Computed values

* monoclinic ZrS$_{2}$ (P2$_{1}$/m, no. 11): DFT (r2SCAN) largest phonon frequency in the Brillouin zone 373 cm⁻¹, maximum ω$_{LO}$(Γ) 372 cm⁻¹, average phonon frequency 226 cm⁻¹, T$_{D}$ derived from the average phonon frequency 433 K, widest phononic band gap 20 cm⁻¹, zero-point energy 42.0 meV atom⁻¹
* hexagonal Cu$_{3}$Sn (P6$_{3}$/mmc, no. 194): DFT (r2SCAN) largest phonon frequency in the Brillouin zone 221 cm⁻¹, average phonon frequency 133 cm⁻¹, T$_{D}$ derived from the average phonon frequency 254 K, widest phononic band gap 0 cm⁻¹, zero-point energy 24.6 meV atom⁻¹, c$_{V}$(298 K) 0.311 J g⁻¹ K⁻¹
* tetragonal Sr$_{2}$GaTaO$_{6}$ (I4/m, no. 87): DFT (r2SCAN) largest phonon frequency in the Brillouin zone 854 cm⁻¹, average phonon frequency 320 cm⁻¹, T$_{D}$ derived from the average phonon frequency 614 K, widest phononic band gap 102 cm⁻¹, zero-point energy 59.5 meV atom⁻¹, c$_{V}$(298 K) 0.382 J g⁻¹ K⁻¹
* orthorhombic YAuSnS$_{3}$ (Pnma, no. 62): DFT (r2SCAN) largest phonon frequency in the Brillouin zone 365 cm⁻¹, average phonon frequency 168 cm⁻¹, T$_{D}$ derived from the average phonon frequency 323 K, widest phononic band gap 39 cm⁻¹, zero-point energy 31.3 meV atom⁻¹, c$_{V}$(298 K) 0.278 J g⁻¹ K⁻¹
* BaPtO3 (#186): DFT (r2SCAN) largest phonon frequency in the Brillouin zone 629 cm⁻¹, maximum ω$_{LO}$(Γ) 629 cm⁻¹, average phonon frequency 319 cm⁻¹, T$_{D}$ derived from the average phonon frequency 611 K, widest phononic band gap 33 cm⁻¹, zero-point energy 59.3 meV atom⁻¹
* hexagonal DyNiP (P6$_{3}$/mmc, no. 194): DFT (r2SCAN) largest phonon frequency in the Brillouin zone 383 cm⁻¹, average phonon frequency 193 cm⁻¹, T$_{D}$ derived from the average phonon frequency 371 K, widest phononic band gap 95 cm⁻¹, zero-point energy 36.0 meV atom⁻¹, c$_{V}$(298 K) 0.272 J g⁻¹ K⁻¹
* CoSbS (Pbca): DFT (r2SCAN) largest phonon frequency in the Brillouin zone 367 cm⁻¹, maximum ω$_{LO}$(Γ) 367 cm⁻¹, average phonon frequency 231 cm⁻¹, T$_{D}$ derived from the average phonon frequency 442 K, widest phononic band gap 28 cm⁻¹, zero-point energy 42.9 meV atom⁻¹ [measured: Debye temperature 426 K (orthorhombic Pbca, single crystal, calorimetric, heat capacity)]
* monoclinic ordered SnSe$_{0.5}$S$_{1.5}$ (Cm, no. 8): r2SCAN+rVV10 largest phonon frequency in the Brillouin zone 345 cm⁻¹, maximum ω$_{LO}$(Γ) 343 cm⁻¹, average phonon frequency 192 cm⁻¹, T$_{D}$ derived from the average phonon frequency 369 K, widest phononic band gap 0 cm⁻¹, zero-point energy 35.7 meV atom⁻¹
* monoclinic VTe$_{2}$ (C2/m, no. 12): r2SCAN+rVV10 largest phonon frequency in the Brillouin zone 268 cm⁻¹, average phonon frequency 131 cm⁻¹, T$_{D}$ derived from the average phonon frequency 251 K, widest phononic band gap 22 cm⁻¹, zero-point energy 24.4 meV atom⁻¹, c$_{V}$(298 K) 0.235 J g⁻¹ K⁻¹
* Zn2InPN4 (Pmn21): DFT (r2SCAN) largest phonon frequency in the Brillouin zone 959 cm⁻¹, maximum ω$_{LO}$(Γ) 959 cm⁻¹, average phonon frequency 435 cm⁻¹, T$_{D}$ derived from the average phonon frequency 835 K, widest phononic band gap 157 cm⁻¹, zero-point energy 81.0 meV atom⁻¹
* monoclinic Mn$_{4}$Al$_{3}$ (C2/m, no. 12): DFT (r2SCAN) largest phonon frequency in the Brillouin zone 347 cm⁻¹, average phonon frequency 212 cm⁻¹, T$_{D}$ derived from the average phonon frequency 407 K, widest phononic band gap 0 cm⁻¹, zero-point energy 39.4 meV atom⁻¹, c$_{V}$(298 K) 0.528 J g⁻¹ K⁻¹
* Ba2Sb2O7 (Imma): DFT (r2SCAN) largest phonon frequency in the Brillouin zone 755 cm⁻¹, maximum ω$_{LO}$(Γ) 753 cm⁻¹, average phonon frequency 324 cm⁻¹, T$_{D}$ derived from the average phonon frequency 622 K, widest phononic band gap 0 cm⁻¹, zero-point energy 60.3 meV atom⁻¹